C2TeY2 in C2/m was studied in PBEsol, harmonic, where its ratio of the lowest phonon gap's upper edge to its lower (1 if there is no gap) by PBEsol equals 1.61, its zero-point energy by PBEsol equals 56.4 meV per atom, its vibrational entropy at 298 K by PBEsol equals 140.5 J/(mol K) and its harmonic heat capacity at 298 K by PBEsol equals 103.5 J/(mol K).
CoNi4Y in P6/mmm (temperature: 300) was studied in PET-OMat, anharmonic (SCPH), at 300 K, on a structure that the potential relaxed and DFT didn't, where its volume at 300 K by SCPH in a learned potential equals 13.70 Å³ per atom and its vibrational entropy at 300 K by SCPH in a learned potential equals 188.4 J/(mol K).
Within PBEsol, harmonic, GaNaTe2 in I4/mcm (element: Na) is found to have a ratio of the lowest phonon gap's upper edge to its lower (1 if there is no gap) by PBEsol of 1.05, a zero-point energy by PBEsol of 20.4 meV per atom, a vibrational entropy at 298 K by PBEsol of 178.8 J/(mol K), a mean frequency of Na's vibrations by PBEsol of 102 cm⁻¹, a mean force constant of Na by PBEsol of 15 N/m and a root-mean-square displacement of Na along one axis at 0 K by PBEsol of 0.0893 Å.
NbAl2 in I41/amd was studied in PET-MAD, by thermodynamic integration, where its melting point by a universal potential equals 1815 K, its heat of fusion by a universal potential equals 78.9 kJ/mol and its change of volume on melting by a universal potential equals 7.0 %.
Within a learned potential, harmonic, at constant volume, on a structure that the potential relaxed and DFT didn't, Na3S3SeV in Cc is found to have a harmonic heat capacity at 298 K by a learned potential of 183.2 J/(mol K).
Within a learned potential, harmonic, at constant volume, on a structure that the potential relaxed and DFT didn't, In3La in Pm-3m (element: La) is found to have a harmonic heat capacity at 298 K by a learned potential of 98.0 J/(mol K).
Within PET-MAD, harmonic, at constant volume, on a structure that the potential relaxed and DFT didn't, B2O10P2Th in Pc is found to have a harmonic heat capacity at 298 K by a learned potential of 228 J/(mol K).
Within DFT-PBEsol, half-Heusler MgNiSb in F-43m is found to have a lowest optical phonon at the zone centre (negative if imaginary) of 179.9 cm⁻¹, a mean linear thermal expansion coefficient at 300 K of 13.07 10⁻⁶/K, a mean Grüneisen parameter at 300 K of 1.689, a heat capacity at constant pressure at 300 K of 72.27 J/(mol K) and an entropy at 298.15 K of 94.92 J/(mol K).
BiFO3Te in P21 was studied in a learned potential, harmonic, at constant volume, on a structure that the potential relaxed and DFT didn't, where its harmonic heat capacity at 298 K by a learned potential equals 122.4 J/(mol K).
wurtzite AlN in P63mc was studied in DFT (LDA), where its lowest optical phonon at the zone centre (negative if imaginary) equals 238.3 cm⁻¹, its mean linear thermal expansion coefficient at 300 K equals 2.769 10⁻⁶/K, its thermal expansion coefficient across the c axis at 300 K equals 2.972 10⁻⁶/K, its thermal expansion coefficient along the c axis at 300 K equals 2.361 10⁻⁶/K, its mean Grüneisen parameter at 300 K equals 0.722 and its heat capacity at constant pressure at 300 K equals 30.04 J/(mol K). In the lab, it shows a linear thermal expansion coefficient of 4.6 10⁻⁶/K (98% AlN ceramic), a linear thermal expansion coefficient of 5.3 10⁻⁶/K (wurtzite, in the basal plane, 293 to 1073 K, X-ray diffraction), a linear thermal expansion coefficient of 4.2 10⁻⁶/K (along c, 293 to 1073 K) and a heat capacity of 30.4 J/(mol K) (ceramic, 98-99.8% purity).
CaCl2 in I41/amd was studied in r2SCAN, harmonic, where its ratio of the lowest phonon gap's upper edge to its lower (1 if there is no gap) by r2SCAN equals 1, its zero-point energy by r2SCAN equals 28.8 meV per atom, its vibrational entropy at 298 K by r2SCAN equals 111.6 J/(mol K) and its harmonic heat capacity at 298 K by r2SCAN equals 70.8 J/(mol K). Experiment gives CaCl2 (Pnnm) a standard entropy of 108.4 J/(mol K) (298.15 K, evaluated compilation) and a heat capacity of 72.9 J/(mol K) (298.15 K, evaluated compilation).
Zr2TiMoGe2 in Immm was studied in a learned potential, harmonic, at constant volume, on a structure that the potential relaxed and DFT didn't, where its harmonic heat capacity at 298 K by a learned potential equals 138.0 J/(mol K).
Within PBEsol, quasi-harmonic to first order, at constant pressure, Al3Mg in Pm-3m is found to have a heat capacity at constant pressure at 300 K by PBEsol of 96.0 J/(mol K).
Lu in P63/mmc (at 1.5 GPa) was studied in DFT-PBEsol, where its lowest optical phonon at the zone centre (negative if imaginary) equals 75.76 cm⁻¹, its mean linear thermal expansion coefficient at 300 K equals 7.662 10⁻⁶/K, its mean Grüneisen parameter at 300 K equals 0.809, its heat capacity at constant pressure at 300 K equals 25.78 J/(mol K) and its entropy at 298.15 K equals 49.41 J/(mol K). As measured, Lu (P63/mmc) at ambient pressure has a heat capacity of 26.86 J/(mol K) (298.15 K). As measured, Lu (hcp, P63/mmc) at ambient pressure has a Grüneisen parameter of 1.15 and a standard entropy of 50.96 J/(mol K) (298.15 K). As measured, Lu (hexagonal, P63/mmc) at ambient pressure has a linear thermal expansion coefficient of 9.9 10⁻⁶/K.
Within DFT-PBEsol, anti-La2O3-type Mg3Sb2 is found to have a lowest optical phonon at the zone centre (negative if imaginary) of 75.11 cm⁻¹, a mean linear thermal expansion coefficient at 300 K of 17.29 10⁻⁶/K, a thermal expansion coefficient across the c axis at 300 K of 16.32 10⁻⁶/K, a thermal expansion coefficient along the c axis at 300 K of 19.23 10⁻⁶/K, a mean Grüneisen parameter at 300 K of 1.543 and a heat capacity at constant pressure at 300 K of 121.20 J/(mol K). In experiments on Mg3Sb2 (P-3m1), the linear thermal expansion coefficient is 22.3 10⁻⁶/K (polycrystal, 300 to 773 K, dilatometry), the linear thermal expansion coefficient is 18.8 10⁻⁶/K (trigonal, CaAl2Si2-type, in the basal plane, 299 to 770 K, multi-temperature synchrotron powder XRD), the linear thermal expansion coefficient is 24.2 10⁻⁶/K (trigonal, CaAl2Si2-type, along c, 299 to 770 K, multi-temperature synchrotron powder XRD) and the heat capacity is 29.862 cal/(mol K) (α, 298 K).
Within DFT-PBE, rock-salt NaCl in Fm-3m is found to have a mean linear thermal expansion coefficient at 300 K of 41.83 10⁻⁶/K, a mean Grüneisen parameter at 300 K of 1.726, a heat capacity at constant pressure at 300 K of 51.16 J/(mol K) and an entropy at 298.15 K of 74.32 J/(mol K). Measurements on NaCl (Fm-3m) find a linear thermal expansion coefficient of 38.59 10⁻⁶/K (halite, 273 K), a Grüneisen parameter of 1.63 (derived from expansion, compressibility and heat capacity), a heat capacity of 50.5 J/(mol K) (halite, 300 K) and a standard entropy of 72.5 J/(mol K) (halite, 298 K).
Within a learned potential, quasi-harmonic to first order, at constant pressure, on a structure that the potential relaxed and DFT didn't, As2RuZr6 in P-62m is found to have a heat capacity at constant pressure at 300 K by a learned potential of 216.0 J/(mol K).
C4Ta3Ti in P4/mmm was studied in DFT-PBEsol, where its lowest optical phonon at the zone centre (negative if imaginary) equals 115.0 cm⁻¹, its mean linear thermal expansion coefficient at 300 K equals 5.149 10⁻⁶/K, its thermal expansion coefficient across the c axis at 300 K equals 5.393 10⁻⁶/K, its thermal expansion coefficient along the c axis at 300 K equals 4.661 10⁻⁶/K, its mean Grüneisen parameter at 300 K equals 1.785 and its heat capacity at constant pressure at 300 K equals 146.96 J/(mol K).
CaCl5RbSr in Ima2 was studied in r2SCAN+rVV10, harmonic, where its ratio of the lowest phonon gap's upper edge to its lower (1 if there is no gap) by r2SCAN equals 1, its zero-point energy by r2SCAN equals 25.9 meV per atom and its vibrational entropy at 298 K by r2SCAN equals 305.6 J/(mol K).
Within PET-OMAD-S (machine-learned potential), rock-salt BaO in Fm-3m (at 1.5 GPa) is found to have a mean linear thermal expansion coefficient at 300 K of 14.87 10⁻⁶/K, a mean Grüneisen parameter at 300 K of 1.831, a heat capacity at constant pressure at 300 K of 48.14 J/(mol K) and an entropy at 298.15 K of 73.20 J/(mol K). In the lab, BaO (Fm-3m) at ambient pressure shows a linear thermal expansion coefficient of 17.8 10⁻⁶/K (mean), a Grüneisen parameter of 1.56, a heat capacity of 47.4 J/(mol K) (298.15 K) and a standard entropy of 70.42 J/(mol K) (298 K).
Within r2SCAN, harmonic, at constant volume, Cu3S2Tl in P-3m1 (element: Tl) is found to have a harmonic heat capacity at 298 K by r2SCAN of 138.6 J/(mol K).
half-Heusler BiPtSc was studied in PBEsol, harmonic, where its ratio of the lowest phonon gap's upper edge to its lower (1 if there is no gap) by PBEsol equals 1.07, its zero-point energy by PBEsol equals 25.7 meV per atom, its vibrational entropy at 298 K by PBEsol equals 114.9 J/(mol K) and its harmonic heat capacity at 298 K by PBEsol equals 71.7 J/(mol K).
Within r2SCAN, harmonic, at constant volume, LaYO3 in R3c is found to have a harmonic heat capacity at 298 K by r2SCAN of 105.0 J/(mol K).
AcO4Pa in Fd-3m was studied in PET-MAD corrected by r2SCAN, by thermodynamic integration, where its melting point equals 2142 K, its heat of fusion by a potential corrected by DFT equals 99.6 kJ/mol and its change of volume on melting by a potential corrected by DFT equals 9.0 %.
SbTi4W in Cmmm was studied in PET-MAD, harmonic (on a structure that the potential relaxed and DFT didn't), where its ratio of the lowest phonon gap's upper edge to its lower (1 if there is no gap) by a learned potential equals 1, its zero-point energy by a learned potential equals 35.1 meV per atom, its vibrational entropy at 298 K by a learned potential equals 183.6 J/(mol K) and its harmonic heat capacity at 298 K by a learned potential equals 138.6 J/(mol K).
Within r2SCAN, harmonic, SmNbO4 in C2/c is found to have a ratio of the lowest phonon gap's upper edge to its lower (1 if there is no gap) by r2SCAN of 1.12, a zero-point energy by r2SCAN of 66.4 meV per atom and a vibrational entropy at 298 K by r2SCAN of 121.2 J/(mol K).
Within PET-OMAD-S (machine-learned potential), HfNbC2 in P4/mmm is found to have a mean linear thermal expansion coefficient at 300 K of 6.380 10⁻⁶/K, a mean Grüneisen parameter at 300 K of 1.807, a heat capacity at constant pressure at 300 K of 75.72 J/(mol K) and an entropy at 298.15 K of 75.84 J/(mol K).
AgBaBi in P63/mmc was studied in DFT-PBEsol, where its entropy at 298.15 K equals 155.25 J/(mol K).
alpha-cristobalite O2Si in P41212 (at p = 6 GPa) was studied in PET-OMAD-S (machine-learned potential), where its lowest optical phonon at the zone centre (negative if imaginary) equals 79.83 cm⁻¹, its mean linear thermal expansion coefficient at 300 K equals 10.35 10⁻⁶/K, its mean Grüneisen parameter at 300 K equals 0.666, its heat capacity at constant pressure at 300 K equals 44.43 J/(mol K) and its entropy at 298.15 K equals 40.68 J/(mol K). In experiments on O2Si (low cristobalite, P41212) at ambient pressure, the heat capacity is 45 J/(mol K) (298 K). In experiments on O2Si (quartz, P3121) at ambient pressure, the Grüneisen parameter is 0.71 (298 K). In experiments on O2Si (α cristobalite, P41212) at ambient pressure, the standard entropy is 10.2 cal/(mol K) (298 K). In experiments on O2Si (α-cristobalite, P41212) at ambient pressure, the linear thermal expansion coefficient is 12.5 10⁻⁶/K (293 to 373 K).
Within PET-OMAD-S (machine-learned potential), L10 PtZn (at p = 2.5 GPa) is found to have a lowest optical phonon at the zone centre (negative if imaginary) of 162.9 cm⁻¹, a mean linear thermal expansion coefficient at 300 K of 11.50 10⁻⁶/K, a mean Grüneisen parameter at 300 K of 2.384, a heat capacity at constant pressure at 300 K of 48.96 J/(mol K) and an entropy at 298.15 K of 74.14 J/(mol K).
AsPdSc in P-62m was studied in r2SCAN, quasi-harmonic to first order, at constant pressure, with the electrons' part, if any, where its heat capacity at constant pressure at 300 K by r2SCAN equals 73.2 J/(mol K).
Within DFT-PBEsol, CuInTe2 in I-42d is found to have a lowest optical phonon at the zone centre (negative if imaginary) of 49.21 cm⁻¹, a mean linear thermal expansion coefficient at 300 K of 7.752 10⁻⁶/K, a mean Grüneisen parameter at 300 K of 0.875, a heat capacity at constant pressure at 300 K of 97.28 J/(mol K) and an entropy at 298.15 K of 173.40 J/(mol K). As measured, it has a linear thermal expansion coefficient of 7.1 10⁻⁶/K (chalcopyrite, 300 K) and a standard entropy of 180.8 J/(mol K) (298 K, integrated from measured Cp, low-temperature calorimetry).